crystal  space group  method  result  observed
PtZnSr3O6  R-3c  r²SCAN  volume V at T = 300 K 13.81 Å^3/atom; ρ(300 K) 6.77 g/cc; B_static 121 GPa; bulk modulus at 0 K 118 GPa  volume = 13.65 Å³/atom (293 K, diffraction)
Mn5B6  Cmmm  PBEsol+DMFT at 600 K with a fixed double counting  magnetic-ion character at the poorer band edge in DMFT, set to 0 if gapless or if a wide band determines the gap 0.00 %; mean persistent Mn moment (DMFT) 1.39 μB  -
orthorhombic YSi (010) grown on hexagonal LaSeF (10-12)  -  r2SCAN+rVV10  minimum distance across the interface d_min 2.22 angstrom; interfacial dipole shift -0.54 eV  -
Hf2Rh5Ir  Pbam  r²SCAN  mean Bader charge on hafnium atoms 1.81 e; mean Bader charge on rhodium atoms -0.56 e; mean Bader charge on iridium atoms -0.84 e  -